compound, symmetry, system, functional, result, expt.
Cu2MgSbSe4, I-42m, -, r2SCAN+rVV10, interband ε2 (0.5 eV) 1.8; interband ε2 (0.75 eV) 5.1; interband ε2 (1 eV) 6.0; interband ε2 (1.25 eV) 4.3; interband ε2 (1.5 eV) 5.1; interband ε2 (2 eV) 5.4, -
WPd6Cu5, Cmmm, -, r2SCAN, states at Fermi level with spin-orbit coupling 0.45 per eV per atom, -
P63mc MgTe(11-20) on F-43m SiC(110), -, -, r2SCAN+rVV10, work of separation 1.02 J/m²; shortest distance across 2.17 Å; interface dipole -0.141 eV, -
Ba3SrOs2O9, P-3m1, -, HSE06, calculated band gap 2.43 eV, -
spinel ZnCr2O4, -, -, HSE06, formation energy -2.21 eV per atom, formation enthalpy -1539 kJ/mol (third-law analysis of published high-temperature equilibria)
TlPt2Se3, P-3m1, P substituting for Se, r2SCAN with HSE06 band edges, unpaired electrons (charge +1) 0.00; unpaired electrons (charge 0) 1; unpaired electrons (charge -1) 0.00, -
Cs2HfI2Br4, I4/mmm, -, r2SCAN+rVV10, calculated least direct gap with spin-orbit coupling 2.65 eV, -
Fe3AlO6, R3, -, HSE06, calculated band gap 3.41 eV, -
2H delafossite AuAlO2, -, -, r2SCAN, elastic constant (C11) 327 GPa; elastic constant (C12) 104 GPa; elastic constant (C13) 102 GPa; elastic constant (C33) 512 GPa; elastic constant (C44) 34.9 GPa, -
La2Ir4AlSi3, P-4m2, -, r2SCAN, states at the Fermi level per eV per atom of its element (La 5d) 0.82; states at the Fermi level per eV per atom of its element (La 4f) 0.10; states at the Fermi level per eV per atom of its element (Ir 5d) 0.45; states at the Fermi level per eV per atom of its element (Al 3p) 0.56; states at the Fermi level per eV per atom of its element (Si 3p) 0.44, -
BaB2S4, Cc, absolute temperature 600 K, r2SCAN, median speed (heat carriers along the worst direction) 2.0 km/s; median lifetime (heat carriers along the worst direction) 3.7 ps, -
Bi13O20, I23, -, r2SCAN and HSE06, static dielectric constant 59.3, -
RhCo3Ni2Ga6, I4/mmm, under biaxial strain of -3% in the (110) plane, HSE06, calculated band gap 0.00 eV, -
V2Co3Si, P6_3/mmc, -, r2SCAN, nearest neighbours (Co–Co) 2.27 Å; nearest neighbours (Co–Si) 2.30 Å; nearest neighbours (V–Co) 2.63 Å, -
P63/mmc ZrNi3(10-10) on P21/c HfO2(10-1), -, -, r2SCAN+rVV10, shortest distance across 1.95 Å; interface dipole 0.47 eV, -
Y3IrGa3Si2, P-62m, -, r2SCAN, unscreened plasma energy of free electrons 2.99 eV; least unscreened plasma energy over polarisations 2.81 eV; lowest plasmon 15.22 eV; sunlight absorbed by an opaque piece 51 %; daylight through a 10 nm film 22 %; width of hyperbolic range 0.00 eV, -